First-principles data

r²SCAN run on Cs₂Rb₃F₅ (space group C2/m, No. 12) finished: volume per atom = 24.6 Å3/atom
r2SCAN+rVV10 run on C16H15IN2 (space group P-1) finished: volume per atom = 10.2 Å3/atom
r²SCAN run on NaNbO₃ (space group P6₃/mmc, No. 194) finished: volume per atom = 13.8 Å3/atom [measured: NaNbO3 (Pbcm): volume = 11.88 Å³/atom (diffraction)]
PBEsol run on NbPt₃ (space group Pm3̄m, No. 221), biaxial ε∥ = +1%, (001) plane finished: volume per atom = 15.5 Å3/atom [measured: unstrained NbPt3 (P21/m): volume = 15.35 Å³/atom (diffraction)]
MACE-MPA-0 (machine-learned potential) run on Ni₂Sn₃ (space group P3̄m1, No. 164) finished: volume per atom = 19.4 Å3/atom
PET-OMAD-S (machine-learned potential) run on Sr₆RhGa₂ (space group P6̄2m, No. 189) finished: volume per atom = 32.7 Å3/atom
r2SCAN+rVV10 run on Cu₂Hg₂SnSe₄Cl₂ (space group P1, No. 1), spin polarization neglected finished: volume per atom = 24.3 Å3/atom
r²SCAN run on Y5UN6 (space group C2/m) finished: volume per atom = 14.5 Å3/atom